{"formula": "AlICl6", "sg": "C2/m, no. 12", "xc": "HSE06", "theoretical minimum direct band gap [eV]": 3.38}
{"formula": "layered α-lithium aluminate", "case": "+2.25% shear strain between [0001] and [1-100]", "xc": "PBE+D3", "strain energy [meV/atom]": 0.891, "shearing stress (τ) [GPa]": 1.662}
{"formula": "Cs2TlBiF6", "sg": "Fm-3m, no. 225", "xc": "HSE06", "V/N [Å³ per atom]": 24, "measured": "volume = 23.01 Å³/atom (diffraction)"}
{"formula": "ordered Ba0.5Sr0.5O", "sg": "R-3m, no. 166", "xc": "r2SCAN+rVV10", "crystallographic density Dx [g/cm^3]": 5.64, "energy above the lowest-energy combination of other phases [meV/atom]": 22, "cohesive energy of the solid [eV atom⁻¹]": 5.38}
{"formula": "NaBiSn2Te4", "sg": "R-3m, no. 166", "xc": "r2SCAN+rVV10", "V/N [Å³ per atom]": 32}
{"formula": "SbBN2", "sg": "P-4m2, no. 115", "xc": "PBEsol", "V/N [Å³ per atom]": 10}
{"formula": "rock-salt zinc oxide", "sg": "Fm-3m, no. 225", "xc": "PBEsol", "theoretical lowest direct band-gap energy E_dir [eV]": 2.216, "measured": "ZnO (P63mc): band gap = 3.2 eV (bulk)"}
{"formula": "Cu3Au-type ScPt3", "xc": "r2SCAN", "crystallographic density Dx [g/cm^3]": 16.63, "energy above the lowest-energy combination of other phases [meV/atom]": -134, "cohesive energy of the solid [eV atom⁻¹]": 6.39, "density of states at the Fermi level [per eV per atom]": 0.73}
{"formula": "La2MoO6", "sg": "I-42m", "xc": "r2SCAN", "crystallographic density Dx [g/cm^3]": 5.23, "energy above the lowest-energy combination of other phases [meV/atom]": 84, "cohesive energy of the solid [eV atom⁻¹]": 6.49}
{"formula": "CsZnCl3", "sg": "Pm-3m", "xc": "MACE-MPA-0+D3(BJ) (machine-learned potential)", "G_VRH [GPa]": 20.25, "isotropic Young's modulus in the Voigt–Reuss–Hill (VRH) scheme [GPa]": 52.13, "elastic stiffness coefficient c11 [GPa]": 63.72, "elastic stiffness coefficient c12 [GPa]": 29.30, "elastic stiffness coefficient c44 [GPa]": 22.58, "Poisson's ratio νH in the Hill approximation": 0.287}
{"formula": "rutile tin dioxide", "sg": "P4_2/mnm, no. 136", "case": "+1.5% biaxial strain in the (001) plane", "xc": "HSE06", "theoretical lowest direct band-gap energy E_dir [eV]": 2.477, "measured": "unstrained SnO2 (rutile, P42/mnm): band gap = 3.7 eV"}
{"formula": "barium triselenide (BaSe3)", "sg": "P-42_1m, no. 113", "xc": "DD-r2SCANH with spin-orbit coupling", "theoretical energy band gap [eV]": 2.1, "measured": "band gap = 1.6 eV (powder, optical absorption edge)"}
{"formula": "PdHgPb4", "sg": "I422", "xc": "PET-OMat-S (machine-learned potential)", "min. optical phonon freq. at Γ (imag. as negative) [cm-1]": -36.42}
{"formula": "NiAs-type MgTe", "sg": "P63/mmc", "xc": "HSEsol", "theoretical energy band gap [eV]": 1.5, "measured": "MgTe (phase not stated): band gap = 3.6 eV"}
{"formula": "CaHfO2F2 (11-20) surface", "sg": "R3m, no. 160", "case": "3.7 Å film", "xc": "HSE06@PBE", "theoretical energy band gap [eV]": 5.7}
{"formula": "PbZnTi2O6", "sg": "R3", "xc": "r2SCAN", "V/N [Å³ per atom]": 11}
{"formula": "Mg2RhSb", "sg": "F-43m, no. 216", "xc": "r2SCAN", "enthalpy of formation [eV atom⁻¹]": -0.3}
{"formula": "SrNiGe", "sg": "Pnma, no. 62", "xc": "r2SCAN", "energy width of the hyperbolic regime [eV]": 0.00, "chroma C*": 8, "L*": 72, "red–green coordinate a*": 1, "colour coordinate b*": 8, "lowest of the three principal plasma energies [eV]": 1.59}
{"formula": "L10 PdAg", "sg": "P4/mmm", "xc": "rVV10", "density of states within about 0.2 eV of the Fermi energy [states/eV per atom]": 0.457, "mean Fermi velocity ⟨vF⟩ [10⁵ m/s]": 6.840, "directionally averaged bare plasma frequency [eV]": 6.416, "in-plane Drude plasma frequency [eV]": 6.616, "intraband plasma frequency ωp (E ∥ c) [eV]": 5.996, "orientation-averaged ρλ product [10⁻¹⁶ Ω m²]": 9.974}
{"formula": "KO3Br", "sg": "R3m", "xc": "HSE06@PBE", "theoretical lowest direct band-gap energy E_dir [eV]": 5.027}
{"formula": "AlBP2", "sg": "P-4m2, no. 115", "case": "-0.75% biaxial strain in the (110) plane", "xc": "PBE", "min. optical phonon freq. at Γ (imag. as negative) [cm-1]": 188.1}
{"formula": "L12 PdCu3", "sg": "Pm-3m", "case": "+2% biaxial strain in the (111) plane, other dimensions held", "xc": "MEAM (force field)", "min. optical phonon freq. at Γ (imag. as negative) [cm-1]": 110.8}
{"formula": "rhombohedral barium titanate", "case": "+1.5% biaxial strain in the (0001) plane", "xc": "PBEsol", "theoretical energy band gap [eV]": 2.4, "measured": "unstrained BaTiO3 (tetragonal, P4mm): band gap = 3.3 eV"}
{"formula": "Li3AlP2", "sg": "I-42d, no. 122", "xc": "LAK", "magnetization M [Bohr magnetons per atom]": 0.0}
{"formula": "Na2RuTaO6", "sg": "P2_1/c, no. 14", "xc": "r2SCAN", "crystallographic density Dx [g/cm^3]": 6.26, "energy above the lowest-energy combination of other phases [meV/atom]": 17, "cohesive energy of the solid [eV atom⁻¹]": 5.48}
{"formula": "Eu(OH)Cl", "sg": "P6_3mc, no. 186", "xc": "r2SCAN+rVV10", "enthalpy of formation [eV atom⁻¹]": -2.3}
{"formula": "ordered Na1.75Li0.25O", "sg": "P-43m, no. 215", "xc": "PBEsol", "crystallographic density Dx [g/cm^3]": 2.381, "average nearest-neighbor distance ⟨dNN⟩ [Å]": 2.333, "unit-cell parameter a [Å]": 5.448, "average distance from Li to its 4 nearest neighbors [Å]": 2.281, "average distance from Na to its 4 nearest neighbors [Å]": 2.371}
{"formula": "Rb2HgF4", "sg": "P4/mmm", "xc": "HSE06", "magnetization M [Bohr magnetons per atom]": 0.0}
{"formula": "La2MgCu2", "sg": "Cmmm", "case": "wavelength: 633, thickness: 10", "xc": "r2SCAN, for the best-conducting or the mean polarisation", "lowest plasmon energy for the electric field along the most conductive direction or averaged over directions [eV]": 11.58}
{"formula": "NbSiC2", "sg": "P3m1, no. 156", "xc": "r2SCAN", "remark": "doubtful: the average over energy may be far from the value at the Fermi level itself, and can even change the other way", "density of states within about 0.2 eV of the Fermi energy [states/eV per atom]": 0.321}
{"formula": "ordered In0.75Al0.25As", "sg": "P-4m2, no. 115", "xc": "PBEsol", "remark": "without LO-TO splitting", "maximum zone-center phonon frequency (no LO-TO splitting) [cm-1]": 339}
{"formula": "Ho2AlGe2", "sg": "P4/mbm, no. 127", "xc": "r2SCAN", "enthalpy of formation [eV atom⁻¹]": -0.8}